First-principles data

K2(NH3)H2 (P-1) / DFT-PBE / volume per atom: 16.1 Å³ per atom
Tc2Th (Fd-3m, No. 227) / DFT-r2SCAN / volume per atom: 19.4 Å³ per atom
NaCl-type SrO, -1% (111) biaxial strain / PBEsol+D3(BJ) / volume per atom: 16.1 Å³ per atom [expt.: unstrained SrO (Fm-3m): volume = 17.18 Å³/atom (diffraction)]
Sc2C3N6 (P63/mcm, No. 193) / DFT-r2SCAN / volume per atom: 13.9 Å³ per atom
GaAlBP3 (P3m1) / DFT-PBE / volume per atom: 18.0 Å³ per atom
HfAg2K2S4 (C222, No. 21) / r²SCAN+rVV10 / volume per atom: 25.7 Å³ per atom
BiSbBr6 (R3) / optB86b-vdW / volume per atom: 34.3 Å³ per atom
breithauptite (NiSb) / DFT-PBEsol / volume per atom: 16.8 Å³ per atom [expt.: volume = 17.28 Å³/atom (diffraction)]
Nb3HfO8 (Pmmm, No. 47) / DFT-r2SCAN / volume per atom: 12.0 Å³ per atom
AuNaO2 (C2/m, No. 12) / DFT-HSE06 / volume per atom: 13.6 Å³ per atom
RbTaF6 (Fm-3m) / DFT-HSE06 / volume per atom: 26.7 Å³ per atom
B2 PtTi / PET-OMat-S (machine-learned potential) / volume per atom: 16.0 Å³ per atom [expt.: volume = 16.26 Å³/atom (diffraction)]
Ta2Cs3Te6 (C222, No. 21) / DFT-r2SCAN / volume per atom: 43.9 Å³ per atom
ZrSi3O8 (Pmmm, No. 47) / PET-OMat-S+D3(BJ) (machine-learned potential) / volume per atom: 9.3 Å³ per atom
W2Se3S (P-6m2, No. 187) / r²SCAN+D4 / volume per atom: 20.1 Å³ per atom
SnYLi (P63mc, No. 186) / DFT-PBE / volume per atom: 23.3 Å³ per atom
SnRu2Th2C (Immm, No. 71) / DFT-r2SCAN / volume per atom: 21.2 Å³ per atom
YNb7Zn2 (P4/mmm) / DFT-r2SCAN / volume per atom: 18.4 Å³ per atom
Na8Te3F2 (I-4m2, No. 119) / DFT-r2SCAN / volume per atom: 22.8 Å³ per atom
ZrSnS3Se (P3m1), at 3 GPa / PBE+D3(BJ) / volume per atom: 21.3 Å³ per atom
Ca12La (I4/m) / DFT-PBE / volume per atom: 42.0 Å³ per atom
RhNi3MnLu (R3m, No. 160) / DFT-r2SCAN / volume per atom: 14.0 Å³ per atom
AgLiF2 (Pmn21, No. 31) / PBE+D3(BJ) / volume per atom: 13.1 Å³ per atom
Ti2MnMgO6 (R3, No. 146) / r²SCAN+U / volume per atom: 10.6 Å³ per atom